First-principles data

compound, space group, case, method, remark, result, experiment
Bi2O3(010) (bismite type)/CuAu(101) interface, -, -, r2SCAN+rVV10 with HSE06 band edges, -, electron injection barrier 1.34 eV, -
RhV, Cmmm, -, TM, -, average volume per atom 13.4 Å³ per atom, RhV (P4/mmm): volume 13.58 Å³/atom (diffraction)
W8Ta2Nb, C2/m, -, r2SCAN+SOC, doubtful: it includes the strain energy of another functional's geometry, heat of formation -0.07 eV per atom, -
CdS, P63mc, -, r2SCAN+rVV10 and r2SCAN, -, "largest thickness-shear coupling k² 5.0 %; maximum clamped-film piezoelectric constant e31,f 0.43 C m⁻²; (e31,f²/ε)_max 2.3 GPa", -
Mn4Y3Ge4, Immm, -, DFT (r2SCAN), -, net magnetization 0.00 μB/atom, -
Ta3TiN4, P-6m2, at the lattice parameters of TiMo3N4, DFT-PBEsol, -, theoretical band gap 0.00 eV, -
Ga2AgAsSe2, I-4m2, conduction-band electrons, HSE06 with spin–orbit coupling, -, peak τ-scaled power factor σS²/τ at 900 K under the constraint abs(S) ≥ 100 μV K⁻¹ 6.2 ×10¹⁰ W/(m K² s), -
Na3SbO3, I-43m, "Sb-on-Na antisite defect, growth conditions giving the lowest defect formation energy", r2SCAN with HSE06 band edges, -, formation energy E_f of the defect with charge -2 for a Fermi level at the top of the valence band 9.07 eV, -
YAlO3, Pnma, -, revTPSS, -, elastic tensor component C33 365 GPa; elastic tensor component C44 139 GPa; elastic tensor component C66 161 GPa, -
PbCoZrLi, P4/nmm, -, DFT-PBEsol, -, average DOS within approximately ±0.4 eV of the Fermi level 0.703 states/eV per atom; energy relative to the F-43m ordering 154.3 meV/atom, -
Cu2W, I4/mmm, -, DFT-PBEsol, -, lowest zone-center optical phonon frequency (negative if imaginary) 141.7 cm⁻¹, -
corundum-type In2O3, R-3c, -, r2SCANh, -, static k value 11.7, -
Li3YB2O6, P21/c, -, DFT (r2SCAN), -, lithium phonon band centre 434 cm⁻¹; yttrium phonon band centre 190 cm⁻¹; boron phonon band centre 904 cm⁻¹; oxygen phonon band centre 488 cm⁻¹, -
C13H12Br2N2OZn, P-1, -, r2SCAN+rVV10, -, per-atom electron population of the occupied C(2p) states 2.8; occupied C 2p band centre relative to the VBM -4.70 eV; per-atom electron population of the occupied O(2p) states 4.6; occupied O 2p band centre relative to the VBM -3.45 eV; per-atom electron population of the occupied Br(4p) states 5.7; occupied Br 4p band centre relative to the VBM -0.90 eV, -
SnSc2N(11-20) surface, P63/mmc, film thickness 6.5 Å, hybrid DFT (HSE06), doubtful: it includes the strain energy of another functional's geometry, surface formation energy 1.50 J m⁻², -
FeB-type TiB, -, -, DFT (r2SCAN), -, unscreened plasma frequency 4.5 eV; rms Fermi velocity √⟨v_F²⟩ 0.42 ×10⁶ m/s; logarithmic average phonon frequency ω_log 39 meV; coupling-weighted RMS phonon energy 46 meV; Eliashberg function moment 2∫ω α²F(ω) dω 610 meV²; phonon energy at which the cumulative electron-phonon coupling λ(ω) reaches half its total 35 meV, -
HfBa4O6(01-12) surface, R-3c, "O termination above Ba and HfO, from the bulk band edges", hybrid DFT (HSE06), -, surface electron affinity (EA) 0.68 eV, -
TaCsO3, R-3, temperature: 300, "Boltzmann equation in PET-MAD, on a structure that the potential relaxed and DFT didn't", -, "mean lattice thermal conductivity κL at 300 K (BTE, machine learning potential) 2.45 W/mK; largest principal value of the lattice thermal conductivity tensor at 300 K (machine learning interatomic potential, phonon BTE) 3.17 W/mK; lowest directional lattice thermal conductivity at 300 K from the Boltzmann transport equation with a machine-learning interatomic potential 1.02 W/mK; ratio of largest to smallest principal lattice thermal conductivity at 300 K from the phonon Boltzmann equation with a machine-learnt potential 3.11; isotopically pure mean κL at 300 K (MLIP, BTE) 2.46 W/mK; average phonon linewidth-to-frequency ratio at 300 K from the Boltzmann transport equation with a machine-learned interatomic potential 3.01 %", -
Rh4Ca2GeSb3, P-4m2, -, DFT (r2SCAN), -, Ge NQCC (absolute value) 39.3 MHz; highest NQR transition frequency for Ge 6.55 MHz, -
cubic PbTiO3(110) on a Gd2O3(110) substrate, -, -, r2SCAN+rVV10, -, W_sep 1.91 J m⁻²; shortest interatomic distance across the interface 2.22 Å; dipole-induced potential shift at the interface 1.25 eV, -
ZnC2O4, P21/c, "F substitutional on O, atomic position 4e: 0.2, 0.2, 0.82", hybrid DFT (HSE06), further charges may be stable, (0/+) donor level above the valence band 3.32 eV; (0/+) donor level below the conduction band 1.86 eV; (-/0) acceptor level above the valence band 4.30 eV; (-/0) acceptor level below the conduction band 0.88 eV, -
RbK2AgO2, I4/mmm, -, DFT-PBEsol, -, average volume per atom 22.6 Å³ per atom, -
CrFe2AlB4, Pmmm, -, HSE12s, -, average DOS within approximately ±0.4 eV of the Fermi level 0.277 states/eV per atom; spin polarization near the Fermi level -32.02 %; largest atomic spin magnetic moment 2.565 μ_B, -
In5Cu2Y, Immm, -, DFT (r2SCAN), -, elastic stiffness C44 36.6 GPa; elastic stiffness C55 26.2 GPa; elastic stiffness C66 25.8 GPa, -
PdZnTeO6, P-31c, -, DFT (r2SCAN), -, average volume per atom 11.2 Å³ per atom, -
Zn2IrNi5, P-1, -, DFT (r2SCAN), -, Ir spin moment magnitude (with SOC) 0.32 μ_B; total spin moment (SOC included) 2.91 μB per formula unit, -
CeCaNa2F8, I-4m2, -, DFT (r2SCAN), -, per-atom electron population of the occupied Ce(5d) states 1.1; occupied Ce 5d band centre relative to the VBM -2.41 eV; per-atom electron population of the occupied Ce(4f) states 0.8; occupied Ce 4f band centre relative to the VBM -1.20 eV; per-atom electron population of the occupied F(2p) states 5.6; occupied F 2p band centre relative to the VBM -1.31 eV, -
"cubic CdSe(100) on top of InP(100), lattice match 2", -, -, r2SCAN+rVV10 with dielectric-dependent hybrid r2SCAN band edges, -, Ev(film) - Ev(substrate) -0.30 eV, -
ilmenite-type SnTiO3, R-3, -, r2SCAN with spin–orbit coupling, -, undoped Seebeck coefficient at 900 K in the density-of-states scattering model 662 μV K⁻¹, -
α-quartz SiO2, P3221, defect pair of a Hf substitutional on Si and the Si vacancy, PBE0, Hf_Si–v_Si(-4) can rearrange into a lower defect; Hf_Si–v_Si(-4) has rearranged away from the named sites; Hf_Si–v_Si(-4) may not be converged; Hf_Si–v_Si can rearrange into a lower defect; v_Si(-4) may not be converged, binding energy Eb (positive if bound) for Hf(Si)⁰ + V(Si)⁴⁻ -> (Hf(Si)–V(Si))⁴⁻ 1.62 eV, -
CsRbSrF4, I4mm, -, DFT (r2SCAN), -, average volume per atom 23.1 Å³ per atom, -
Al3CuLa4O12, Im-3m, -, DFT (r2SCAN), -, elastic stiffness C11 362 GPa; elastic stiffness C12 127 GPa; elastic stiffness C44 146 GPa, -